Computed values

1. Zr0.897Ti0.103S2 in P-3m1, disordered solid solution: HSE06 computed VBM–CBM gap 1.54 eV
2. Nd3NS3 in Pnma: r2SCAN average Bader charge of Nd 1.94 e, average Bader charge of N -1.72 e, average Bader charge of S -1.37 e
3. RhMnLa2O6 in C2/m: r²SCAN+U net magnetization 0.00 μ_B/atom [lab value: LaRh0.5Mn0.5O3 (perovskite, partially B-site disordered, Pnma): saturation moment per atom 0.34 μB (film, 10 K, SQUID magnetometry)]
4. Fm-3m KI(100) on a F-43m CdTe(110) substrate: r²SCAN+rVV10 ideal work of separation (W_sep) 0.163 J m-2, shortest nearest-neighbor distance across the interface 3.01 Å, interface dipole potential -0.590 eV
5. ULi6O6 in R-3m, free holes: r²SCAN+SOC Seebeck coefficient S at T = 900 K and doping concentration 1e+18 cm⁻³ 782 uV/K, Seebeck coefficient S at T = 900 K and doping concentration 1e+19 cm⁻³ 584 uV/K, Seebeck coefficient S at T = 900 K and doping concentration 1e+20 cm⁻³ 387 uV/K, Seebeck coefficient S at T = 900 K and doping concentration 1e+21 cm⁻³ 197 uV/K
6. Zr2FePtSb2 in I-42d, at 600 K: r2SCAN median free path of the heat carriers 27 nm, median group speed of heat-conducting phonon modes 2.5 km s⁻¹, median relaxation time τ of the heat carriers 10 ps
7. HgBaKSb in P4_2/mmc: HSE06 (remark: doubtful: it includes the strain energy of another functional's geometry) energy relative to the ordered F-43m structure 15.88 meV/atom
8. SnAuTi2 in I4/mmm: r2SCAN free-carrier plasma energy without interband screening 3.46 eV, minimum Drude plasma frequency over polarization directions 1.44 eV, energy of the lowest plasmon mode 14.48 eV, solar energy absorption of an opaque layer 48 %, visible transmittance T_vis at a film thickness of 10 nm 23 %, hyperbolic window width 0.06 eV
9. zircon (ZrSiO4), phosphorus–nitrogen complex (P_{Si}–N_{O}): HSE06 E_b (energy cost of separating the pair) for N_{O}^{•} + P_{Si}^{•} ⇌ (N_{O}–P_{Si})^{••} -0.19 eV, E_b (energy cost of separating the pair) for N_{O}^{×} + P_{Si}^{•} ⇌ (N_{O}–P_{Si})^{•} 0.21 eV, E_b (energy cost of separating the pair) for N_{O}′ + P_{Si}^{•} ⇌ (N_{O}–P_{Si})^{×} 1.00 eV, E_b (energy cost of separating the pair) for N_{O}′ + P_{Si}′ ⇌ (N_{O}–P_{Si})′′ 0.19 eV
10. Ta2Ba4O9 in P6_3/m, fluorine substitutional on oxygen, site multiplicity 6, Wyckoff letter h, frac. coords 0.47 0.05 0.25: r²SCAN with HSE06 band edges zero-phonon line energy E_ZPL for capture of a hole by the defect with charge 0 4.43 eV, Franck-Condon shift d_FC for capture of a hole by a center of charge 0 1.46 eV, mean phonon energy ħω for hole capture at q = 0 56 meV, lower bound on the HR factor for hole capture at charge 0 25.9, classical nonradiative hole-trapping barrier (defect charge 0 before capture) 1.51 eV, peak emission energy E_em for hole capture at charge 0 (if radiative) 2.97 eV
11. melt-quenched amorphous Te-Ge-Se (33 at.% Ge and 20 at.% Se, balance Te): r²SCAN+rVV10 (remark: a learned potential made the glass) harmonic heat capacity at 500 K 0.247 kJ/(kg K), harmonic heat capacity at 600 K 0.248 kJ/(kg K)
12. pyrochlore-type In2Si2O7: r2SCAN In-site V_zz -14.3 ×10²¹ V/m², electric field gradient asymmetry η at the indium nucleus 0.00, In quadrupolar coupling magnitude 268 MHz, highest In NQR frequency 44.6 MHz, Si-site V_zz -0.056 ×10²¹ V/m², electric field gradient asymmetry η at the silicon nucleus 0.00